Rh (space group P6_3/mmc), biaxially strained by -1% in the (0001) plane
functional: PBEsol+DMFT
electronic heat capacity coefficient γ: 3.752 mJ/(mol K²)
experiment: unstrained Rh (fcc, Fm-3m): Sommerfeld coefficient 4.9 mJ/(mol K²)

L12 TaRh3
functional: PBEsol+DMFT
electronic heat capacity coefficient γ: 5.280 mJ/(mol K²)

MgWRh2 (space group P4/mmm)
functional: PBEsol+DMFT
electronic heat capacity coefficient γ: 6.236 mJ/(mol K²)

Ni2TeSe3S3 (space group P-31m), (2,2) superlattice
functional: PBEsol+DMFT
electronic heat capacity coefficient γ: 15.291 mJ/(mol K²)

ordered Co2Si0.5Ge0.5 (space group Pmn2_1), lattice fixed to that of Ru4SiGe
functional: PBEsol+DMFT
electronic heat capacity coefficient γ: 29.433 mJ/(mol K²)

Mo4GeC2As (space group P-6m2)
functional: PBEsol+DMFT
electronic heat capacity coefficient γ: 11.792 mJ/(mol K²)

RhPb2 (space group I4/mcm)
functional: PBEsol+DMFT
electronic heat capacity coefficient γ: 3.867 mJ/(mol K²)

ZrRhSi (space group Pnma)
functional: PBEsol+DMFT
electronic heat capacity coefficient γ: 4.791 mJ/(mol K²)

SrYMg4Co2 (space group Amm2), lattice fixed to that of SrYMg4Pt2
functional: PBEsol+DMFT
electronic heat capacity coefficient γ: 28.160 mJ/(mol K²)

Pd3Te2 (space group R32), (0001) facet, 5.3 Å thick
functional: PBEsol+DMFT
electronic heat capacity coefficient γ: 10.205 mJ/(mol K²)

L12 TiPd3 (space group Pm-3m), +2% biaxial strain in the (001) plane
functional: PBEsol+DMFT
electronic heat capacity coefficient γ: 4.080 mJ/(mol K²)

CaCoGe (space group P4/nmm), at p = 6 GPa
functional: PBEsol+DMFT
electronic heat capacity coefficient γ: 5.676 mJ/(mol K²)

Rh4AuSn3 (space group P4/mmm)
functional: PBEsol+DMFT
electronic heat capacity coefficient γ: 8.144 mJ/(mol K²)

IrMn (space group P4/mmm)
functional: PBEsol+DMFT
electronic heat capacity coefficient γ: 21.04 mJ/(mol K²)

CsCl-type CoSi (space group Pm-3m), under uniaxial strain of +0.5% in the [001] direction
functional: PBEsol+DMFT
electronic heat capacity coefficient γ: 6.604 mJ/(mol K²)
experiment: CoSi (P213): Sommerfeld coefficient 1 mJ/(mol K²) (at a low temperature, from the heat capacity, on a single crystal)

Ru2IrO6, (0001) film, approx. thickness: 8 Å, orientation: {111} (parent cubic basis), substitution: Se for outermost O
functional: PBEsol+DMFT
electronic heat capacity coefficient γ: 76.662 mJ/(mol K²)

NbAuAl (space group P6_3/mmc)
functional: PBEsol+DMFT
electronic heat capacity coefficient γ: 6.267 mJ/(mol K²)

TaCo3 (space group Pmmn)
functional: PBEsol+DMFT
electronic heat capacity coefficient γ: 32.128 mJ/(mol K²)

CoPdNi2 (space group R3m), biaxially strained by +2.4% in the (0001) plane
functional: PBEsol+DMFT
electronic heat capacity coefficient γ: 95.48 mJ/(mol K²)

Mg2ScNi9 (space group R-3m)
functional: PBEsol+DMFT
electronic heat capacity coefficient γ: 61.91 mJ/(mol K²)

WFeIr2 (space group P4/mmm)
functional: PBEsol+DMFT
electronic heat capacity coefficient γ: 7.328 mJ/(mol K²)

Ta6VCrMn8 (space group I4/mmm)
functional: PBEsol+DMFT
electronic heat capacity coefficient γ: 20.24 mJ/(mol K²)

CoPt4 (space group I4/mmm)
functional: PBEsol+DMFT
electronic heat capacity coefficient γ: 60.35 mJ/(mol K²)

LaPdNiSb2 (space group P4/nmm)
functional: PBEsol+DMFT
electronic heat capacity coefficient γ: 4.850 mJ/(mol K²)

VMnCoSi (space group F-43m), (1 1 0) facet, 7.9 Å thick
functional: PBEsol+DMFT
electronic heat capacity coefficient γ: 10.528 mJ/(mol K²)

Nb2V3Mo2 (space group R-3m), (10-11) surface, 3.7 Å film
functional: PBEsol+DMFT
electronic heat capacity coefficient γ: 33.663 mJ/(mol K²)

Pt3Pd2In (space group Fddd), at 2.5 GPa
functional: PBEsol+DMFT
electronic heat capacity coefficient γ: 8.604 mJ/(mol K²)

La3Pd2O7 (space group I4/mmm)
functional: PBEsol+DMFT
electronic heat capacity coefficient γ: 10.42 mJ/(mol K²)

TiNb2Co (space group Imm2), on the lattice of TiMo2Co
functional: PBEsol+DMFT
electronic heat capacity coefficient γ: 14.640 mJ/(mol K²)

Y2Ru3Li (space group R-3m)
functional: PBEsol+DMFT
electronic heat capacity coefficient γ: 16.524 mJ/(mol K²)

NiAu2Zn2 (space group C2/m)
functional: PBEsol+DMFT
electronic heat capacity coefficient γ: 6.450 mJ/(mol K²)

LaRh2AsP (space group I4mm)
functional: PBEsol+DMFT
electronic heat capacity coefficient γ: 14.395 mJ/(mol K²)